First-principles data

| Compound | Symmetry | System | Method | Remark | Result | observed |
|---|---|---|---|---|---|---|
| La2Si3 | Imm2, orthorhombic | - | LDA | - | ΔH_f -0.63 eV/atom | - |
| O5PPt | C2/c, monoclinic | - | r²SCAN | - | Fermi-level density of states 0.22 per eV per atom | - |
| AsNi3Zn2 | R-3m, rhombohedral | - | r²SCAN | - | ρλ along the worst axis 16.2 ×10⁻¹⁶ Ω m² | - |
| H4PbNCl3 | R3 | - | LDA | doubtful: it includes the strain energy of another functional's geometry | ΔH_f -0.96 eV/atom | - |
| Br12Ce7Ir | R-3, rhombohedral | - | r²SCAN+U | - | magnetic polarization J 0.062 T; spin polarization at E_F 9 % | - |
| Ba3Ir6O19Rb | R3, rhombohedral | - | r²SCAN | - | bulk modulus 118 GPa | - |
| O6TlUV | C2, monoclinic | - | r²SCAN | - | modulus of the vanadium nuclear quadrupole coupling e²Qq/h 7.16 MHz; highest zero-field quadrupole resonance frequency of the V nuclei 1.49 MHz | - |
| Re(10-10) (P63/mmc)/Ni3P(100) (I-4) | - | - | r²SCAN+rVV10 | - | work of separation W_sep 4.58 J m⁻²; shortest interatomic distance across the interface 2.27 Å; contact potential difference V_CPD 0.02 eV | - |
| ordered LiBr0.5I0.5 | I-42d, tetragonal | - | PBEsol | - | average electron effective mass 0.36 m_e | - |
| AlPd8Se2 | C2/m, monoclinic | - | r²SCAN | - | palladium 4d density of states at the Fermi energy per eV per palladium atom 0.35; aluminum 3p density of states at the Fermi energy per eV per aluminum atom 0.25; selenium 4p density of states at the Fermi energy per eV per selenium atom 0.54 | - |
| ordered Ga0.5Al0.5Se0.5S0.5 | P3m1, trigonal | -2% biaxial strain in the (0001) plane | evGW0@r²SCAN | - | calculated minimum direct band gap 3.748 eV | - |
| La2ZnPdO6 | P21/c | - | r²SCAN | - | volume per atom 12.5 A^3/atom | - |
| Co2CuLa4 | Cmcm, orthorhombic | - | r²SCAN | - | reflectance at a wavelength of 450 nm 61 %; reflectance at a wavelength of 550 nm 61 %; reflectance at a wavelength of 633 nm 63 %; reflectance at a wavelength of 650 nm 63 % | - |
| Ag3Pt6Ru | P3m1, trigonal | - | HSE12 | - | volume per atom 15.5 A^3/atom | - |
| RuZn3 in contact with AlGaN2(000-1) | - | - | r²SCAN with HSE06 band edges | this method failed its lab check | Schottky barrier Φ_n 2.38 eV; Schottky barrier Φ_p 1.81 eV | - |
| merenskyite (PdTe2) | - | -3% biaxial strain in the (10-10) plane | PBEsol | - | volume per atom 23.3 A^3/atom | unstrained PdTe2 (P-3m1): volume 23.90 Å³/atom (113 K, diffraction) |
| AuBiSe2 | R-3m, rhombohedral | - | r²SCAN shifted to the HSE06 gap + SOC | - | ordinary refractive index at 589 nm 4.07; index of refraction along c at a wavelength of 589 nm 4.35 | - |
| Cs2O12VW3 | R-3m, rhombohedral | - | r²SCAN+U | - | total magnetic moment per atom 0.06 μB per atom | - |
| Au6Cs3KS5 | P31m, trigonal | - | r²SCAN+rVV10 | - | ab-plane effective electron mass 0.82 m_e; electron effective mass along c 0.78 m_e | - |
| Ca2MnO6Ta | P21/m, monoclinic | at 300 K | r²SCAN+U | - | frequency at 50% cumulative lattice thermal conductivity for 100 nm grains 87 1/cm; frequency at 90% cumulative lattice thermal conductivity for 100 nm grains 339 1/cm | - |
| Co8Hf3Mn | R3m, rhombohedral | - | r²SCAN | - | modulus of rigidity (G) 63 GPa; Young's modulus 169 GPa | - |
| Fe7Mn2 | P-3m1, trigonal | - | r²SCAN + SOC | - | spin magnetization μ₀M 2.70 T | - |
| CaIr2 | P63/mmc, hexagonal | - | r²SCAN | - | ρλ along the worst axis 12.4 ×10⁻¹⁶ Ω m² | - |
| S2Sc | C2/m, monoclinic | - | r²SCAN | - | wavenumber of the lowest-lying optical phonon at the Brillouin zone centre (negative if imaginary) 116.5 1/cm; average high-frequency dielectric constant 8.010; polarization-averaged long-wavelength refractive index 2.830 | - |
| Hf2Pd3Pt3 | Pmmm, orthorhombic | - | r²SCAN | - | avg. Bader charge (Hf) 1.94 e; avg. Bader charge (Pd) -0.44 e; avg. Bader charge (Pt) -0.86 e | - |
| BaF6Pb | R-3, rhombohedral | Al on the Pb site (AlPb) | r²SCAN with HSE06 band edges | further charges may be stable | ZPL position for electron capture by a center of charge 0 2.26 eV; lattice relaxation energy for electron capture by the 0 charge state 2.03 eV; mean energy of the phonons coupled to electron capture by a center of charge 0 51 meV; Huang–Rhys factor S (lower bound, electron capture, q = 0) 39.9; classical barrier for nonradiative electron capture in the 0 charge state 0.01 eV | - |
| F24Mn15O4Sn | Cm, monoclinic | - | r²SCAN+U | - | volume per atom 12.3 A^3/atom | - |
| Ga5MgSc4 | P4/mmm, tetragonal | neutral Ga-site vacancy (VGa), site 2h at 0.5 0.5 0.1, Ga-rich | r²SCAN | - | defect formation enthalpy ΔH_f 0.84 eV | - |
| CsCuPu2S4 | Cmcm, orthorhombic | - | HSE06 | - | calculated min. direct gap 1.31 eV | - |
| Cu2Se2SiTe2Zn | C2, monoclinic | conduction electrons | HSE06 + SOC | - | S at carrier concentration 1e+18 cm⁻³ and T = 900 K -537 uV/K; S at carrier concentration 1e+19 cm⁻³ and T = 900 K -344 uV/K; S at carrier concentration 1e+20 cm⁻³ and T = 900 K -174 uV/K | - |
| O12RbTa3Te2 | Pbcm, orthorhombic | - | r²SCAN | - | ΔH_f -2.41 eV/atom | - |
| Ag2HfK2S4 | C222, orthorhombic | - | r²SCAN+rVV10 shifted to the HSE06 gap | - | refractive index along the a axis at 589 nm 2.29; index of refraction for b-polarized light (589 nm) 2.26; index of refraction along c at a wavelength of 589 nm 2.29 | - |